Simulation summary

VTaNbC3 (space group I4mm); PET-OMAD-S (machine-learned potential); bulk modulus 287 GPa
1T-tantalum disulfide (space group P3̄m1); r2SCAN+rVV10; formation energy -1.19 eV/atom; vs observed: TaS2 (P63/mmc): formation enthalpy = -354 kJ/mol (powder, Kubaschewski's thermochemical tables)
CoNiSi₄, slab cut parallel to the (112̄0) plane, ≈9-Å-thick layer, film plane {110} in the underlying cubic frame, outermost Co exchanged for Ir; GGA-PBEsol; work function 5.02 eV
(NH2S2Cl)2(S2Cl2)(Cl2)2 (space group C2); r2SCAN+D4; density 1.86 g/cm³